CdGe2Sn3Se6 (C2/m) by r²SCAN -> cell volume per atom 25.2 Å3/atom
BaSrNi2Sn2 (Cm), +0.75% biaxial strain in the (001) plane by GGA-PBEsol -> cell volume per atom 25.2 Å3/atom
hexagonal IrLu6TeSe (#190) by GGA-PBEsol -> cell volume per atom 23.2 Å3/atom
Lu5Pt3 (P63/mcm) by r²SCAN -> cell volume per atom 22.1 Å3/atom
orthorhombic Pd2Ni2Si (#65), 3 + 3 superlattice by PET-OMat-S (machine-learned potential) -> cell volume per atom 13.7 Å3/atom
FeCo2Pt (P4/mmm) by r²SCAN -> cell volume per atom 12.4 Å3/atom
orthorhombic TaCuK2Se4 (#70) by r²SCAN -> cell volume per atom 29.6 Å3/atom [expt.: volume 28.92 Å³/atom (293 K, diffraction)]
tetragonal NiPdCaP2 (#119) by PET-OMat-S (machine-learned potential) -> cell volume per atom 15.7 Å3/atom
tetragonal Li2Ca2STeF2 (#99) by LDA -> cell volume per atom 16.5 Å3/atom
trigonal GePb2 (#156) by r²SCAN -> cell volume per atom 35.2 Å3/atom
monoclinic BiLuH2O2S2 (#6) by GGA-PBEsol -> cell volume per atom 15.6 Å3/atom
cubic Hf4BP3 (#221), at 3 GPa by PET-OMAD-S (machine-learned potential) -> cell volume per atom 16.1 Å3/atom
trigonal VSnSe2Te2 (#156) by r2SCAN+rVV10 -> cell volume per atom 26.1 Å3/atom
Mg2MoO5 (Cmcm) by r²SCAN -> cell volume per atom 11.8 Å3/atom
triclinic FeCu3Rb2F12 (#1) by r2SCAN+U -> cell volume per atom 14.9 Å3/atom
BiIn3Te2 (P3m1) by r2SCAN+rVV10 -> cell volume per atom 36.5 Å3/atom
monoclinic CH2ClF (#4) by rev-vdW-DF2 -> cell volume per atom 13.4 Å3/atom [expt.: volume 13.39 Å³/atom (30 K, diffraction)]
monoclinic FeBa3Sb2O6 (#12) by r2SCAN+U -> cell volume per atom 17.4 Å3/atom
orthorhombic GaInNb4Hf4 (#65) by PET-OMat-S (machine-learned potential) -> cell volume per atom 19.9 Å3/atom
Fr2RbCoF6 (Immm) by r2SCAN+U -> cell volume per atom 19.9 Å3/atom
hexagonal Ti2CBi (#194) by r²SCAN -> cell volume per atom 15.9 Å3/atom
monoclinic CoAgKCl6 (#5) by r2SCAN+U+rVV10 -> cell volume per atom 26.4 Å3/atom
InAlN2 (Pmc21), -2.4% biaxial strain in the (010) plane by GGA-PBEsol -> cell volume per atom 12.4 Å3/atom
orthorhombic Al3GaSb2Bi2 (#42) by HSE06 -> cell volume per atom 30.6 Å3/atom
monoclinic MoTiSi4 (#12) by GGA-PBEsol -> cell volume per atom 13.6 Å3/atom
AgZnAl4 (C2/m) by r²SCAN -> cell volume per atom 15.9 Å3/atom
rhombohedral Pd4Ac3 (#148) by r²SCAN -> cell volume per atom 25.8 Å3/atom
monoclinic Si5C3SnGe (#8) by GGA-PBEsol -> cell volume per atom 14.0 Å3/atom
cubic Zn2IrNi (#225) by r²SCAN -> cell volume per atom 12.7 Å3/atom
YMgAgAu (F-43m) by r²SCAN -> cell volume per atom 20.7 Å3/atom
orthorhombic HfPbO3 (#62) by GGA-PBEsol -> cell volume per atom 13.7 Å3/atom [expt.: HfPbO3 (Pbam): volume 14.10 Å³/atom (100 K, diffraction)]
Zr5Pt2.25Sb0.75 (#193), randomly mixed alloy by r²SCAN -> cell volume per atom 20.6 Å3/atom